{"formula": "glassy GeAsSe (atomic ratio Ge:As:Se = 42:27:31)", "xc": "r2SCAN+rVV10", "remark": "a learned potential made the glass", "vibrational entropy (300 K) [k_B per atom]": 4.58, "zero-point energy [meV/atom]": 28.3}
{"formula": "SnAu2ZnTe4", "sg": "#121", "xc": "r2SCAN+rVV10", "formation energy relative to the convex hull [meV/atom]": 98, "cohesive energy per atom [eV per atom]": 3.00, "N(E_F) [per eV per atom]": 0.10, "γ_band [mJ/(mol K²)]": 2.00, "ρ [g/cm³]": 7.28, "heat of formation with spin-orbit effects included [eV per atom]": -0.139}
{"formula": "TiTaN", "sg": "P3m1", "xc": "r2SCAN, harmonic", "ratio of upper to lower edge energy of the lowest-energy phonon gap with the r2SCAN meta-GGA (taken as 1 if gapless)": 1.43, "r2SCAN zero-point vibrational energy [meV/atom]": 60.5, "vibrational entropy S_vib at 298 K (r2SCAN) [J/(mol K)]": 62.1}
{"formula": "Ga2Zn2AgCu2", "sg": "#12", "xc": "r²SCAN", "formation energy relative to the convex hull [meV/atom]": 106, "cohesive energy per atom [eV per atom]": 2.75, "N(E_F) [per eV per atom]": 0.25, "γ_band [mJ/(mol K²)]": 4.20, "ρ [g/cm³]": 8.33}
{"formula": "KCdAu3C6N6", "sg": "#149", "xc": "r²SCAN", "entropy of lattice vibrations at 50 K [J/(mol K)]": 97, "entropy of lattice vibrations at 100 K [J/(mol K)]": 206, "entropy of lattice vibrations at 200 K [J/(mol K)]": 372, "entropy of lattice vibrations at 298 K [J/(mol K)]": 495, "entropy of lattice vibrations at 600 K [J/(mol K)]": 740, "entropy of lattice vibrations at 1000 K [J/(mol K)]": 933}
{"formula": "IrMgLaSi2", "sg": "#119", "xc": "r²SCAN", "formation energy relative to the convex hull [meV/atom]": 81, "cohesive energy per atom [eV per atom]": 5.19, "N(E_F) [per eV per atom]": 0.38, "γ_band [mJ/(mol K²)]": 4.50, "ρ [g/cm³]": 7.32, "heat of formation with spin-orbit effects included [eV per atom]": -0.769}
{"formula": "RhCo4Fe3", "sg": "#123", "xc": "r²SCAN", "formation energy relative to the convex hull [meV/atom]": 34, "cohesive energy per atom [eV per atom]": 4.93, "N(E_F) [per eV per atom]": 0.72, "γ_band [mJ/(mol K²)]": 13.52, "ρ [g/cm³]": 8.94}
{"formula": "Cu2MnSbS4", "sg": "I-42m", "xc": "r²SCAN", "formation energy relative to the convex hull [meV/atom]": 94, "cohesive energy per atom [eV per atom]": 3.62, "N(E_F) [per eV per atom]": 0.23, "γ_band [mJ/(mol K²)]": 4.32, "ρ [g/cm³]": 4.32, "heat of formation with spin-orbit effects included [eV per atom]": -0.441}
{"formula": "SnNbS2Se2", "sg": "#164", "case": "-2.4% biaxial strain in the (0001) plane", "xc": "PBEsol+DMFT", "γ_el [mJ/(mol K²)]": 5.892}
{"formula": "AlB2-type YB2", "sg": "P6/mmm", "measured": "density 5.05 g/cm³ (AlB2 type, calculated from the unit cell)", "xc": "r²SCAN", "formation energy relative to the convex hull [meV/atom]": 0.0, "cohesive energy per atom [eV per atom]": 6.13, "N(E_F) [per eV per atom]": 0.28, "γ_band [mJ/(mol K²)]": 2.01, "ρ [g/cm³]": 5.04}
{"formula": "Pa4CeO10", "sg": "#139", "xc": "r²SCAN", "formation energy relative to the convex hull [meV/atom]": 18, "cohesive energy per atom [eV per atom]": 7.74, "N(E_F) [per eV per atom]": 0.63, "γ_band [mJ/(mol K²)]": 22.2, "ρ [g/cm³]": 9.98, "heat of formation with spin-orbit effects included [eV per atom]": -3.907}
{"formula": "Fe2Al9", "sg": "P21/c", "xc": "PBEsol+DMFT at 600 K with a fixed double counting", "minimum of the magnetic-ion character at the VBM and at the CBM (DMFT, 0 if gapless or if the gap is set by a wide band) [%]": 0.00, "electronic heat capacity coefficient by DMFT [mJ/(mol K²)]": 17.1}
{"formula": "CoMg4", "sg": "#15", "case": "(001)-oriented surface, 7.8 Å film", "xc": "PBEsol+DMFT", "γ_el [mJ/(mol K²)]": 16.650}
{"formula": "NiDyB4", "sg": "#139", "xc": "r²SCAN", "entropy of lattice vibrations at 50 K [J/(mol K)]": 5.4, "entropy of lattice vibrations at 100 K [J/(mol K)]": 21.6, "entropy of lattice vibrations at 200 K [J/(mol K)]": 58.2, "entropy of lattice vibrations at 298 K [J/(mol K)]": 91.8, "entropy of lattice vibrations at 600 K [J/(mol K)]": 172.8, "entropy of lattice vibrations at 1000 K [J/(mol K)]": 243.0}
{"formula": "hexagonal palladium monotelluride (PdTe)", "measured": "Sommerfeld coefficient 6.3 mJ/(mol K²) (below 10 K, from the heat capacity, on a polycrystal)", "xc": "PBEsol+DMFT", "γ_el [mJ/(mol K²)]": 2.734}
{"formula": "Pt7Ru2", "sg": "#162", "xc": "PBEsol+DMFT", "γ_el [mJ/(mol K²)]": 37.044}
{"formula": "NiSr4", "sg": "#64", "xc": "r2SCAN+rVV10", "formation energy relative to the convex hull [meV/atom]": 52, "cohesive energy per atom [eV per atom]": 2.49, "N(E_F) [per eV per atom]": 0.66, "γ_band [mJ/(mol K²)]": 7.80, "ρ [g/cm³]": 3.10}
{"formula": "Al6FeSi2", "sg": "#189", "xc": "PBEsol+DMFT", "γ_el [mJ/(mol K²)]": 7.659}
{"formula": "AlMn3Ti4", "sg": "#123", "xc": "r²SCAN", "formation energy relative to the convex hull [meV/atom]": 24, "cohesive energy per atom [eV per atom]": 4.22, "N(E_F) [per eV per atom]": 0.52, "γ_band [mJ/(mol K²)]": 9.68, "ρ [g/cm³]": 5.59}
{"formula": "In2Fe2O7", "sg": "#227", "xc": "r2SCAN+U", "molar heat capacity at constant volume at 50 K [J/(mol K)]": 43, "molar heat capacity at constant volume at 100 K [J/(mol K)]": 101, "molar heat capacity at constant volume at 200 K [J/(mol K)]": 183, "molar heat capacity at constant volume at 298 K [J/(mol K)]": 222, "molar heat capacity at constant volume at 600 K [J/(mol K)]": 258, "molar heat capacity at constant volume at 1000 K [J/(mol K)]": 268}
{"formula": "margarosanite (PbCa2Si3O9)", "xc": "r²SCAN", "molar heat capacity at constant volume at 50 K [J/(mol K)]": 44, "molar heat capacity at constant volume at 100 K [J/(mol K)]": 110, "molar heat capacity at constant volume at 200 K [J/(mol K)]": 202, "molar heat capacity at constant volume at 298 K [J/(mol K)]": 258, "molar heat capacity at constant volume at 600 K [J/(mol K)]": 332, "molar heat capacity at constant volume at 1000 K [J/(mol K)]": 357}
{"formula": "Ca2Pt3Ga4Si", "sg": "P-4m2", "xc": "r²SCAN", "formation energy relative to the convex hull [meV/atom]": 86, "cohesive energy per atom [eV per atom]": 4.52, "N(E_F) [per eV per atom]": 0.38, "γ_band [mJ/(mol K²)]": 9.0, "ρ [g/cm³]": 8.70, "heat of formation with spin-orbit effects included [eV per atom]": -0.777}
{"formula": "Bi3Zr5P", "sg": "#193", "xc": "r²SCAN", "formation energy relative to the convex hull [meV/atom]": 27, "cohesive energy per atom [eV per atom]": 5.02, "N(E_F) [per eV per atom]": 0.74, "γ_band [mJ/(mol K²)]": 15.57, "ρ [g/cm³]": 9.23, "heat of formation with spin-orbit effects included [eV per atom]": -0.693}
{"formula": "AuTi3N", "sg": "#221", "case": "+3% biaxial strain in the (001) plane, other dimensions held", "xc": "PBEsol+DMFT", "γ_el [mJ/(mol K²)]": 23.060}